First-principles data

Compound, Symmetry, Case, Theory, Remark, Result, expt.
SrPbSn2O6, R3, "+1.6% [0001] uniaxial strain, lateral dimensions fixed", HSE06+BSE, -, Eb (lowest direct exciton) 0.477 eV; lowest dipole-allowed exciton energy 3.428 eV; n(589 nm) with excitonic effects 2.224, -
CsGaS2, C2, using the CsGaSe2 cell parameters, HSE06+BSE, -, Eb (lowest direct exciton) 1.138 eV; n(589 nm) with excitonic effects 2.033, -
lithia (Li2O), P42/mnm, +1.5% [100] uniaxial strain, HSE06+BSE, -, Eb (lowest direct exciton) 0.712 eV; lowest dipole-allowed exciton energy 4.498 eV; n(589 nm) with excitonic effects 1.887, "unstrained Li2O (antifluorite (C1), Fm-3m): refractive index = 1.644 (at 589 nm)"
SiC2N4, Pn-3m, +3% biaxial strain parallel to (001), HSE06+BSE, -, Eb (lowest direct exciton) 1.988 eV; lowest dipole-allowed exciton energy 4.294 eV; n(589 nm) with excitonic effects 1.731, -
pyrite-type GeN2, -, -1% biaxial strain parallel to (001), G0W0+BSE, -, Eb (lowest direct exciton) 0.289 eV; n(589 nm) with excitonic effects 2.579, -
cuprous cyanide (CuCN), P6mm, using the AuCN cell parameters, HSE06+BSE, -, Eb (lowest direct exciton) 0.661 eV; lowest dipole-allowed exciton energy 2.776 eV; onset of the high-absorption region (α ≥ 10/μm) 2.598 eV; reflectance at 589 nm 16.90 %; refractive index at 589 nm 2.396, "unstrained CuCN (orthorhombic, C2221): refractive index = 2.07 (at 589 nm, greatest principal value)"
Ne, Fm-3m, -, HSE06+BSE, -, Eb (lowest direct exciton) 3.925 eV; lowest dipole-allowed exciton energy 10.79 eV; n(589 nm) with excitonic effects 1.164, "Ne (Fm-3m): exciton binding = 4.22 eV (by optical transmission, on a film)"
La2TaNbO8, P2, "+1.5% shear, axes [100] and [010]", G0W0+BSE, doubtful, Eb (lowest direct exciton) 0.942 eV; n(589 nm) with excitonic effects 2.171, -
silicon dioxide (SiO2), C2221, -, HSE06+BSE, -, Eb (lowest direct exciton) 1.325 eV; n(589 nm) with excitonic effects 1.554, "SiO2 (quartz, P3121): refractive index = 1.553 (at 589.3 nm, 293 K); SiO2 (α-quartz, P3121): exciton binding energy = 0.6 eV (single crystal, approximate, absorption edge minus first exciton peak)"
Sr2Hf3O8, C2/m, at a pressure of 3 GPa, G0W0+BSE, -, Eb (lowest direct exciton) 0.925 eV; lowest dipole-allowed exciton energy 6.063 eV; n(589 nm) with excitonic effects 1.935, -
SrSbAsO6, P312, "+4.5% shear, axes [1-100] and [0001]", HSE06+BSE, -, Eb (lowest direct exciton) 0.767 eV; reflectance at 589 nm 10.32 %; refractive index at 589 nm 1.946, -
ferroelectric LN, R3c, -, G0W0+BSE, -, Eb (lowest direct exciton) 0.863 eV; lowest dipole-allowed exciton energy 4.628 eV; n(589 nm) with excitonic effects 2.280, refractive index = 2.21 (at 1550 nm)
Sc2VAsO8, I-4, -, HSE06+BSE, -, Eb (lowest direct exciton) 1.109 eV; reflectance at 589 nm 14.92 %; refractive index at 589 nm 2.259, -
Cs2GeCl4Br2, I4/mmm, -, HSE06+BSE, -, Eb (lowest direct exciton) 1.517 eV; lowest dipole-allowed exciton energy 2.246 eV, -
SiAsS, P-1, "two-dimensional structure, layer number N = 1", HSE06+BSE, -, Eb (lowest direct exciton) 0.928 eV; lowest dipole-allowed exciton energy 2.191 eV, -
KTaN2, I-42d, -, HSE06+BSE, -, Eb (lowest direct exciton) 0.373 eV; lowest dipole-allowed exciton energy 3.278 eV; n(589 nm) with excitonic effects 2.613, -